DFT results

Formula & Space group & System & Functional & Remark & Result & experimental value \\
\hline
C36H38N4O2 & C2, monoclinic & - & r²SCAN+rVV10 & - & conduction-band effective mass 3.70 m0 & - \\
Mo0.949Sn0.051S2 & R3m & random alloy & r²SCAN+rVV10 & - & average first-neighbour Mo–S interatomic distance 2.41 Å; average first-neighbour Sn–S interatomic distance 2.55 Å & - \\
RbCaTaS4 & P21/m, monoclinic & - & r²SCAN+rVV10 & - & effective mass of holes in the b direction 0.56 m0; hole mass 7° off the a-axis 5.0 m0; hole mass 7° off the ab-plane normal 13 m0 & - \\
La3Sc2Zn3 & Immm, orthorhombic & - & DFT-r2SCAN & - & elastic constant C11 65.5 GPa; elastic constant C12 39.1 GPa; elastic constant C13 37.5 GPa; elastic constant C22 96.5 GPa; elastic constant C23 21.3 GPa; elastic constant C33 81.0 GPa & - \\
La2RhPdAs2O2 & P-4m2, tetragonal & - & DFT-r2SCAN & - & shear modulus G 40.1 GPa; Young's modulus of elasticity 105 GPa; Poisson ratio 0.31; theoretical density 7.48 g/cm3; hydrostatic bulk modulus 90.8 GPa; universal elastic anisotropy index 0.38 & - \\
SrMn2Sb2 & P-3m1 & - & r²SCAN+rVV10 & - & E above hull 0.0 meV atom⁻¹; atomization energy per atom 3.55 eV per atom; theoretical density 5.27 g/cm3; DFT+SOC formation energy -0.661 eV per atom & - \\
Ba2SbSe3 & Immm, orthorhombic & - & r²SCAN+rVV10 & - & wavelength of the dip in reflectivity 530 nm; reflectance at the dip 18 % & - \\
tetragonal perovskite TiSnO3 & P4mm, tetragonal & - & DFT-HSE06 & - & theoretical band gap 2.32 eV & TiSnO3 (R-3): band gap 1.82 eV (powder, diffuse reflectance) \\
cubic SiC2N4(110) on a rhombohedral KErTe2(10-14) substrate & - & - & r²SCAN+rVV10 & - & shortest film–substrate distance 2.24 Å & - \\
YMn4Se8 & R-3m, rhombohedral & - & DFT-r2SCAN & - & net magnetic moment μ 1.15 μ_B/atom & - \\
monoclinic ZrO2 & P21/c & La on Zr's site next to Nb on Zr's site & DFT-r2SCAN & - & energy of the lowest-lying structure found with net charge 0 and pair distance 4.56 Å, referenced to the closest pair 0.21 eV & - \\
PbHg2MgTe4 & R3m & - & PET-OMAD-S+D3(BJ) (machine-learned potential) & - & E_form -0.19 eV per atom & - \\
CuInTiS4 & Imma, orthorhombic & conduction electrons & HSE06+SOC & - & maximum PF/τ at 300 K with a Seebeck coefficient of at least 100 μV/K in magnitude 3.3 ×10¹⁰ W/(m K² s) & - \\
M-type LuTaO4 & C2/c & V on Ta's site, in the growth that favours it most & r²SCAN with HSE06 band edges & further charges may be stable & charge-state -1 formation energy (EF at the VB maximum) 3.95 eV; charge-state -2 formation energy (EF at the VB maximum) 8.07 eV & - \\
La2Ni3Ga & P63/mmc & - & DFT-r2SCAN & - & plasma frequency ωp 3.40 eV; rms band velocity at the Fermi level 3.41 ×10⁵ m/s; ρλ 16.8 ×10⁻¹⁶ Ω m²; lowest plasma frequency ωp 2.87 eV; ωp,max 3.64 eV; ρλ product along the best axis 14.2 ×10⁻¹⁶ Ω m² & - \\
NiPdAs & Pnma & - & DFT-r2SCAN & - & Ni–As nearest-neighbor distance 2.32 Å; Pd–As nearest-neighbor distance 2.52 Å & - \\
La4Cu2ZnMoO12 & C2/m, monoclinic & - & r²SCAN+U & - & V/N 15.0 Å^3/atom & - \\
Sr2CuAgP2 & P-6m2 & - & DFT-r2SCAN & - & conduction-band effective mass 0.76 m0 & - \\
Hf6NiSi2 & P-62m & - & DFT-r2SCAN & - & CIE 1976 lightness 77; color coordinate a* 3; b* 1; C* (CIELAB color) 3 & - \\
MgIrIn & Pmmm & - & DFT-r2SCAN & - & reflectivity (450 nm) 28 %; reflectivity (550 nm) 36 %; reflectivity (633 nm) 41 %; reflectivity (650 nm) 42 % & - \\
Ca2LuRuO6 & P21/c, monoclinic & - & DFT-r2SCAN & - & E above hull 0.0 meV atom⁻¹; atomization energy per atom 5.93 eV per atom; theoretical density 6.04 g/cm3 & - \\
KCrUO6(NO3) & P21/c, monoclinic & - & DFT-r2SCAN & - & E above hull 0.0 meV atom⁻¹; atomization energy per atom 5.05 eV per atom; theoretical density 3.82 g/cm3; DFT+SOC formation energy -1.972 eV per atom & - \\
KNaAuP & P21/m, monoclinic & - & r²SCAN+rVV10 & - & zz component of the K electric-field-gradient tensor in its principal axis system 1.53 ×10²¹ V/m²; asymmetry parameter of the electric field gradient at K 0.61; magnitude of CQ(K) 2.22 MHz; max. NQR freq. (K) 1.18 MHz; zz component of the Na electric-field-gradient tensor in its principal axis system -0.65 ×10²¹ V/m²; asymmetry parameter of the electric field gradient at Na 0.22 & - \\
ScOI & C2/m, monoclinic & 2D form, 1 layer & DFT (LDA) & doubtful & conduction-band effective mass 1.06 m0 & - \\
ThH2Cl2 & R-3m, rhombohedral & - & r²SCAN+rVV10 shifted to the HSE06 gap & - & ordinary refractive index at 589 nm 2.19; index of refraction along c at a wavelength of 589 nm 2.02 & - \\
PbNb3S6 & P63/mcm, hexagonal & - & DFT-r2SCAN & - & density of states at the Fermi level 0.30 per eV per atom & - \\
SrHfGeO5 & C2/c, monoclinic & - & DFT-r2SCAN & without LO-TO splitting & highest optical phonon frequency at Γ 870 cm-1 & - \\
BaYAuTe3 & Pnma & - & r²SCAN+rVV10 shifted to the HSE06 gap & - & refractive index along the a axis at 589 nm 3.56; index of refraction along b at a wavelength of 589 nm 3.46; index of refraction along c at a wavelength of 589 nm 3.47 & - \\
MnNi4Si & C2/m & - & DFT-r2SCAN & - & elastic constant C44 134 GPa; elastic constant C55 75.0 GPa; elastic constant C66 123 GPa; elastic constant C15 31.9 GPa; elastic constant C25 5.5 GPa; elastic constant C35 -32.0 GPa & - \\
Mo3Si4 & I4/mmm, tetragonal & - & optPBE-vdW & - & E_form -0.31 eV per atom & - \\
A-La2O3 & - & nearest-neighbor Ge_La–O_i pair & PBE0 & the host may rearrange around O_i(+2) & complex binding energy for (Ge_La-O_i)⁺³ formed from Ge_La⁺¹ + O_i⁺² (positive if bound) -0.03 eV & - \\
Mg2Cd2TeSe3 (001) surface & C2, monoclinic & top layer half a plane of Cd, then Se, from the bulk band edges & DFT-HSE06 & - & surface electron affinity (EA) 4.28 eV & - \\